Computed values

crystal; symmetry; system; theory; remark; result; experiment
hexagonal AlZnV4C2; P-6m2, hexagonal; uniaxially strained by +2% along [1-100]; HISS; -; "density of states within about 0.2 eV of the Fermi level 0.461 states/eV per atom; energy relative to the unstrained cell 4.094 meV/atom; uniaxial stress, positive in tension 5.346 GPa"; -
rhombohedral K2CaTe2O6; R-3m, rhombohedral; -; r2SCAN; -; "field gradient Vzz (K) -0.96 ×10²¹ V/m²; field gradient's asymmetry (K) 0.00; quadrupole coupling size (K) 1.41 MHz; highest NQR line (K) 0.703 MHz; field gradient Vzz (Ca) -1.77 ×10²¹ V/m²; field gradient's asymmetry (Ca) 0.00"; -
Cu2CdSiS4; Pmn21; -0.75% biaxial strain in the (010) plane; HSE06; -; "longest distance from S to its first shell of neighbours 2.554 Å; strain normal to the (010) plane 0.731 %"; -
largely disordered IrY electrode on Al2O3, with 2 interfacial O atoms per nm²; -; -; r2SCAN; a learned potential made the glass; "work function of the parted electrode 3.194 eV; unrelaxed work of separation 3.537 J/m²"; -
β-AlAgO2; -; -; r2SCAN; -; "lattice constant a 5.391 Å; lattice constant b 6.969 Å; lattice constant c 5.421 Å; density 5.441 g/cm³; mean distance to the nearest neighbour 1.904 Å; shortest distance from O to its first shell of neighbours 1.754 Å"; a = 5.431, b = 6.98, c = 5.375 Å (diffraction, on the paper's own axes)
orthorhombic NbTi2O5; Pmn2_1, orthorhombic; -; r2SCAN+U; -; volume 11.0 Å³ per atom; -
KLi3O2; P21/c; -; r2SCAN shifted to the HSE06 gap; -; "refractive index at 589 nm (along c) 1.64; refractive index at 589 nm (along b) 1.65; refractive index at 589 nm (along a) 1.72"; -
monoclinic In2RaO4; P2_1/m, monoclinic; -; r2SCAN; -; "field gradient Vzz (Ra) -16.5 ×10²¹ V/m²; field gradient's asymmetry (Ra) 0.33"; -
hexagonal Mn3Zn2O8; P6_3mc, hexagonal; -; r2SCAN+SOC; -; "magnetic anisotropy constant 0.24 MJ/m³; magnetic anisotropy energy 0.065 meV per magnetic atom; magnetic anisotropy field 0.75 T; magnetic hardness parameter 0.69; bound on the energy product 125 kJ/m³; spin magnetisation 0.79 T"; -
tetragonal NiRuHfSi2; I-4m2, tetragonal; -; MACE-MPA-0 (machine-learned potential); -; lowest optical phonon at the zone centre (negative if imaginary) 97.13 cm⁻¹; -
cubic Al4NbZr; F-43m, cubic; -; HSE06; -; density of states within about 0.2 eV of the Fermi level 0.352 states/eV per atom; -
orthorhombic Cu2BaSiTe4; I222, orthorhombic; hole transport; r2SCAN+SOC; The undoped crystal's own electrons and holes change the coefficient by 10 μV/K or more up to 10¹⁹ per cm³ at 300 K, up to 10¹⁹ at 600 K and up to 10²⁰ at 900 K, and the second set's often at heavier doping and lower temperature too. Those values, of which some even have their sign reversed, hang on the gap, and on giving electrons and holes the same relaxation time. r2SCAN usually makes a gap too narrow. HSE06 gives these bands a gap of 0.59 eV; "highest power factor over relaxation time (300 K) 3.0 ×10¹⁰ W/(m K² s); highest power factor over relaxation time (600 K) 7.8 ×10¹⁰ W/(m K² s); highest power factor over relaxation time (900 K) 12 ×10¹⁰ W/(m K² s)"; -